Calculated properties

- TlI in P63/mmc: r2SCAN+rVV10 net spin moment 0.00 μ_B/atom
- L11 PtCu: LDA ⟨vF⟩ 7.923 10⁵ m/s, ħω_p (directional average) 7.293 eV, unscreened plasma energy in the basal plane 8.154 eV, Drude ħω_p (c-axis component) 5.157 eV, orientationally averaged ρλ figure of merit 7.939 10⁻¹⁶ Ω m², product of resistivity and electron mean free path in the ab plane 6.502 10⁻¹⁶ Ω m²
- rhombohedral NaAg₄Sb₂ in No. 166: PBEsol DOS near EF (about ±0.2 eV) 0.285 states/eV per atom
- anatase titanium dioxide, (001) biaxial strain, ε = +2%: r2SCAN hole effective mass (harmonic mean over directions) 1.430 mₑ, E_strained − E_unstrained 8.632 meV per atom, average in-plane stress (tensile positive) 6.098 GPa [experiment: unstrained TiO2 (anatase, I41/amd): hole mass = 0.8 m_e (298 K)]
- D022-TiGa3 in I4/mmm, +1% biaxial strain in the (001) plane: SevenNet-l3i5 (machine-learned potential) mean atomic volume 16.1 Å3/atom [experiment: unstrained TiGa3 (I4/mmm): volume = 15.67 Å³/atom (diffraction)]
- tetragonal Tl₂AlF₅ in No. 127: r2SCAN formation energy per atom -2.92 eV atom⁻¹
- orthorhombic CoFeO₃ in No. 33: r2SCAN maximum local magnetic moment 3.68 μ_B
- trigonal thallium tellurite in No. 164: r2SCAN largest principal effective mass of holes 3.97 mₑ, valence-band DOS effective mass 2.95 mₑ, VB1–VB2 splitting at the VBM 1.03 eV, smallest separation ΔE_min to the next band for near-edge hole states 0.51 eV
- rhombohedral nickel selenide in No. 166: the learned potential PET-OMATPES, at its own relaxed structure and not DFT's volume after relaxation with a machine learning potential 16.91 Å3/atom, formation energy from a machine learning potential at its own optimized geometries -0.210 eV atom⁻¹, MLIP energy above competing phases (MLIP-relaxed structures) 119 meV per atom [experiment: NiSe (P63/mmc): volume = 15.51 Å³/atom (diffraction); NiSe (phase not stated): formation enthalpy = -14.7 kcal/mol (precipitated)]
- orthorhombic K₂NiO₂ in No. 71, spin polarization neglected: r2SCAN+rVV10 calculated minimum direct band gap 1.53 eV
- monoclinic KAl(CO₃)₂ in No. 15: r2SCAN+rVV10 compression modulus 84 GPa
- hexagonal BaOs₂O₆ in No. 193: r2SCAN mean atomic volume 15.2 Å3/atom